Reported measurements

compound & method & unit cell volume \\
\hline
K2TeCl6 (K2PtCl6 type (J1_1), Fm-3m, 36 atoms per cell) & experiment & 1049 Å³, or 29.13 Å³ per atom \\
LaTaO4 (Pbca, Z = 8, diffraction) & experiment & 655.5 Å³, or 13.66 Å³ per atom \\
LiGe (high-pressure phase, I41/amd, Z = 12, powder) & experiment & 382.4 Å³, or 15.93 Å³ per atom \\
Mg12Pr (β, tetragonal, I4/mmm, Z = 2, precipitate in aged Mg alloy) & experiment & 639.4 Å³, or 24.59 Å³ per atom \\
UTl3 (Pm-3m, 4 atoms per cell, diffraction) & experiment & 102.2 Å³, or 25.54 Å³ per atom \\
CaPdCd2 (Pnma, Z = 4, single crystal, single-crystal X-ray diffraction) & experiment & 356.8 Å³, or 22.30 Å³ per atom \\
HfSe2 (hexagonal, P-3m1, 3 atoms per cell) & experiment & 74.82 Å³, or 24.94 Å³ per atom \\
GdFe3 (rhombohedral, R-3m, hexagonal axes, 36 atoms per cell) & experiment & 568.9 Å³, or 15.80 Å³ per atom \\
Tl2SiF6 (cubic, Fm-3m, 36 atoms per cell) & experiment & 629 Å³, or 17.47 Å³ per atom \\
Nb6HI11 (Pna21, 72 atoms per cell, diffraction) & experiment & 2363 Å³, or 32.83 Å³ per atom \\
LiIO3 (P42/n, Z = 8, diffraction) & experiment & 590.4 Å³, or 14.76 Å³ per atom \\
Sb (hexagonal axes, R-3m, hexagonal axes, 6 atoms per cell, x-ray diffraction) & experiment & 179.6 Å³, or 29.94 Å³ per atom \\
Be2SiO4 (S1_3 type, R-3, hexagonal axes, Z = 18) & experiment & 1108 Å³, or 8.79 Å³ per atom \\
C (graphite (A9), P63/mmc, 4 atoms per cell) & experiment & 35.18 Å³, or 8.79 Å³ per atom \\
PrMn2O5 (Pbam, Z = 4, diffraction) & experiment & 371 Å³, or 11.60 Å³ per atom \\
Hf2Pd2In (P42/mnm, Z = 4, polycrystal, X-ray diffraction) & experiment & 374.7 Å³, or 18.73 Å³ per atom \\
YIr2 (Fd-3m, 24 atoms per cell, diffraction) & experiment & 425.9 Å³, or 17.75 Å³ per atom \\
NaClO3 (P213, 20 atoms per cell, powder, 376 K, X-ray diffraction) & experiment & 287 Å³, or 14.35 Å³ per atom \\
LaVH2I4O15 (P21, 46 atoms per cell, 293 K, diffraction) & experiment & 645.6 Å³, or 14.03 Å³ per atom \\
UNiSn (F-43m, 12 atoms per cell, diffraction) & experiment & 260.3 Å³, or 21.69 Å³ per atom \\
GdHSO5 (P21/c, Z = 4, 100 K, diffraction) & experiment & 347 Å³, or 10.84 Å³ per atom \\
Cs2NaYF6 (Fm-3m, 40 atoms per cell, powder, diffraction) & experiment & 747.4 Å³, or 18.68 Å³ per atom \\
InBO3 (G0_1 (calcite type), R-3c, hexagonal axes, Z = 6) & experiment & 306.5 Å³, or 10.22 Å³ per atom \\
CoHg(CNS)4 (I-4, 28 atoms per cell) & experiment & 540.6 Å³, or 19.31 Å³ per atom \\